[r2SCAN+rVV10] cobalt vanadium molybdenum oxide (CoVMoO₆) (P4₂nm, tetragonal): maximum atomic magnetic moment μ_max = 2.55 μ_B, magnetisation μ0M = 0.25 T, absolute value of the spin polarization at EF = 100 %
[GGA-PBEsol] lithium zinc phosphide (LiZnP) (F4̄3m, cubic) (remark: doubtful): Tr(κL)/3 at room temperature with zero isotopic mass variance = 10.39 W/(m·K)
[PET-OMat-S (machine-learned potential)] CaMg2As2 (P-3m1), at 3 GPa: cell volume per atom = 22.5 Å³ per atom [experimental value: CaMg2As2 (P-3m1) at ambient pressure: volume 23.26 Å³/atom (diffraction)]
[r2SCAN+rVV10] calcium cobalt silicide (CaCoSi) (P4/nmm, tetragonal): cell volume per atom = 18.0 Å³ per atom